{"compound": "Sn6SiGe3", "space_group": "Imm2", "method": "optB86b-vdW", "remark": "doubtful: it includes the strain energy of another functional's geometry", "ΔHf [eV atom⁻¹]": 0.08}
{"compound": "orthorhombic ZnTiO3", "space_group": "Cmc21", "method": "DFT (r2SCAN)", "hole polaron binding energy (Fröhlich model) [meV]": 246, "Fröhlich polaron binding energy Ep (electron) [meV]": 331}
{"compound": "FeCl2", "space_group": "P21", "method": "r2SCAN+rVV10", "remark": "not the ground state", "theoretical energy gap [eV]": 0.96}
{"compound": "XA-type Fe2CoSi", "method": "r2SCAN+rVV10", "net spin moment [Bohr magnetons per atom]": 1.30, "expt.": "saturation moment per atom = 1.3 μB (polycrystal, 1.8 K, SQUID magnetometry)"}
{"compound": "BaCuSbSe3", "space_group": "P21/m", "method": "r2SCAN+rVV10", "electron mass parallel to the b-axis [m_0]": 0.15, "me* (7° from a*) [m_0]": 0.41, "electron effective mass along a direction 7° from [001] [m_0]": 4.9}
{"compound": "hexagonal TiTaAl", "space_group": "P63/mmc", "system": "(10-10)-oriented surface, 15.8 Å slab", "method": "HSE12", "remark": "doubtful: it includes the strain energy of another functional's geometry", "specific surface energy [J m-2]": 2.76}
{"compound": "trigonal SrRuVO6", "space_group": "P3", "method": "DFT (r2SCAN)", "average spin moment ms per Ru site including the moments it induces [μB]": 3}
{"compound": "monoclinic GdIn6GaSe20", "space_group": "P21", "method": "r2SCAN+rVV10", "remark": "the magnetic order is undecided", "net spin moment [Bohr magnetons per atom]": 0.25}